The measured electron affinity of Lu is 23 kJ/mol.

In the gas phase, Hf has an electron affinity of 17 kJ/mol as a free atom.

The electron affinity of Ta is 32 kJ/mol.

The element W has an electron affinity of 79 kJ/mol.

Re has an electron affinity of 5.8 kJ/mol.

For Os, the electron affinity is 104 kJ/mol.

The electron affinity of Ir is 151 kJ/mol.

For Pt, the electron affinity is 205 kJ/mol.

For Au, the electron affinity is 223 kJ/mol.

Hg has no positive electron affinity: its atomic anion is unbound.